Q: What does G₀W₀@r²SCAN, with spin-orbit coupling where it matters, averaged at 300 K, over all directions give for rhombohedral Mg2SeS [R-3m]?
A: The avg. mh* at the G0W0 level is 0.663 m_0.

Q: What does r²SCAN with HSE06 band edges give for substitutional F on the O site (F_O) in monoclinic ErMoO4Cl [C2/m] (Wyckoff position 8j (0.2, 0.31, 0.15), chemical potential limit giving the lowest defect formation energy)?
A: The defect formation energy E^f for a mid-gap Fermi level is 0.82 eV.

Task: estimate the r²SCAN with HSE06 band edges result for Al on Mg's site in MgNb2O6 [Pbcn] (in the growth that favours it most) (remark: further charges may be stable).
Answer: charge-state +1 formation energy (EF at the VB maximum) -3.84 eV and charge-state 0 formation energy (EF at the VB maximum) 0.45 eV

Q: What does vdW-DF2 give for cubic LuNi [Pm-3m]?
A: The mean atomic volume is 19.2 Å3/atom.

Measurements on AgBiOSe (P4/nmm) find a band gap of 0.96 eV (powder, optical characterization).
Q: What does DFT-r2SCAN give for tetragonal AgBiOSe [P4/nmm]?
A: The calculated Eg is 0.73 eV.

Task: estimate the DFT-r2SCAN result for glassy Fe51Co36Nb13 (remark: a learned potential made the glass; some cells are partly ordered).
Answer: mass density 8.27 g/cm³

Q: What does r²SCAN with HSE06 band edges give for VPt3/InAlP2(001) (remark: this method failed its lab check)?
A: The electron barrier height is 1.15 eV and the hole barrier height is 1.08 eV.

Q: What does DFT-HSE06 give for orthorhombic TiGeO4 [Cmmm]?
A: The calculated smallest direct band-gap energy Eg,dir is 2.90 eV and the calculated band gap in the presence of spin-orbit coupling is 2.90 eV.

Task: estimate the optB88-vdW result for L10 VRh (under uniaxial strain of -1% in the [100] direction).
Answer: density of states within about 0.2 eV of the Fermi energy 1.123 states/eV per atom, average vF 4.388 10⁵ m/s, energy difference ΔE with respect to the unstrained lattice 1.270 meV per atom and longitudinal stress in uniaxial tension (+) or compression (−) -3.292 GPa

Q: What does DFT-r2SCAN give for rhombohedral AgVO3 [R-3]?
A: The elastic tensor component C11 is 213 GPa, the elastic tensor component C12 is 109 GPa, the elastic tensor component C13 is 80.9 GPa, the elastic tensor component C33 is 148 GPa, the elastic tensor component C44 is 17.6 GPa and the elastic tensor component C14 is 8.6 GPa.

Q: What does PBEsol+DMFT at 300 K with a fixed double counting, paramagnetic give for orthorhombic Lu2Fe4GeSiC2 [Amm2] (double counting: fixed, bands: pbesol, kelvin: 300)?
A: The Eg (DMFT, paramagnetic) is 0.0 eV, the DMFT mass enhancement 1/Z is 2.09, the coefficient of the T-linear electronic heat capacity per formula unit in DMFT is 68.7 mJ/(mol K²), the largest long-lived local moment of the paramagnet along a single axis from dynamical mean-field theory is 0.52 μ_B and the largest instantaneous local magnetic moment along one axis from DMFT is 1.84 μ_B.

Q: What does DFT-r2SCAN give for trigonal MnTiTe2 [P-3m1]?
A: The mean atomic volume is 24.1 Å3/atom.

Q: What does r²SCAN+U give for monoclinic BaCaFe4O7 [Cc]?
A: The E_form is -2.11 eV/atom.

Task: estimate the DFT-r2SCAN result for hexagonal Zr5CuSn3 [P63/mcm].
Answer: density of states at the Fermi level with spin-orbit coupling 0.75 per eV per atom

Task: estimate the DFT-PBEsol result for monoclinic K3La2TbS6 [C2/m].
Answer: bulk modulus B 42 GPa

Q: What does DFT-r2SCAN give for rhombohedral Na4TlY3O8 [R-3m]?
A: The E_form is -2.57 eV/atom.